First-principles data

Q: What does PBEsol give for monoclinic ordered W0.375Mo0.625 (C2, monoclinic)?
A: The V/N is 15.5 Å³ per atom.

Q: What does r²SCAN+D3(BJ) give for orthorhombic iodine monofluoride (Cmcm, orthorhombic)?
A: The V/N is 28.9 Å³ per atom.

Q: What does PBEsol give for trigonal YLi3Sb2 (P-3m1, trigonal)?
A: The V/N is 20.5 Å³ per atom.

Task: estimate the r2SCAN result for tetragonal AlNaSi (P4/nmm, tetragonal).
Answer: V/N 20.6 Å³ per atom
As measured, AlNaSi (P4/nmm) has a volume of 21.03 Å³/atom (diffraction).